Simulation summary

[rSCAN] NiLuSb (space group F4̄3m), with the lattice vectors of ScNiSb: magnetic moment per atom = 0.0 Bohr magnetons per atom
[LDA] HgBiS₂Cl (space group P2₁/m): calculated minimum vertical gap between the valence and conduction bands = 1.49 eV
[PBEsol] stishovite (SiO₂), P = 7.5 GPa: softest optical mode frequency at q = 0 (negative if unstable) = 206.7 cm-1, Tr(κL)/3 at 300 K = 104.6 W/m·K, κL (⊥ c, 300 K) = 83.92 W/m·K, κL,c(300 K) = 145.8 W/m·K, isotopically pure lattice thermal conductivity κ_pure at 300 K, averaged over x, y and z = 107.3 W/m·K; vs experiment: SiO2 (P42/mnm) at ambient pressure: thermal conductivity 80 W/(m K) (single crystal, 295 K, time-domain thermoreflectance)
[MS2] ZnTe (space group F-43m), at 3 GPa: atomic volume = 26 Å3/atom; vs experiment: ZnTe (F-43m) at ambient pressure: volume 28.22 Å³/atom (diffraction)
[B3LYP] ZrSi₆C₇ (space group R3m): calculated Eg^dir = 2.068 eV
[r²SCAN+U] Mn₄LiO₈ (space group Cm): max. atomic moment = 3.24 Bohr magnetons, magnetisation μ0M = 0.00 T, energy by which FM order is favored over the best competing order = -4 meV per magnetic atom
[r²SCAN+rVV10] Ge₃As₂S₃ (space group Pmn2₁): VB1–VB2 splitting at the VBM = 0.60 eV, smallest splitting between the lowest and next conduction bands near the conduction band minimum = 0.29 eV, minimum energy spacing between the highest and second-highest valence bands near the band edge = 0.48 eV, mean in-plane effective mass of holes mh* = 0.17 mₑ
[r²SCAN+rVV10] BeZnS₂ (space group R3m): calculated band-gap energy = 3.1 eV
[MACE-MPA-0 (machine-learned potential)] W3Ni (space group Pm-3m): softest optical mode frequency at q = 0 (negative if unstable) = 96.00 cm-1
[PBEsol] AlZnLi₄ (space group P3m1): lowest principal resistivity ρ_min at 300 K (phonon scattering only) = 12.64 uOhm cm, resistivity anisotropy ρ_max/ρ_min = 1.44, phonon contribution to the electrical resistivity at 77 K (Ziman formula) = 1.84 uOhm cm, phonon-limited (1/ρ)(dρ/dT) at T = 300 K = 0.39 % per K, τ_Drude(300 K) = 10.2 fs, ħω_p (PBEsol) = 5.83 eV
[r²SCAN] PbAgBa (space group P6̄m2): density = 7.70 g/cm^3, ΔE vs. competing phases = 35 meV atom⁻¹, cohesive energy = 3.07 eV atom⁻¹, DOS at the Fermi level = 0.50 per eV per atom
[r²SCAN] Pa₂BaO₆ (space group Immm): density = 8.95 g/cm^3, cohesive energy = 7.22 eV atom⁻¹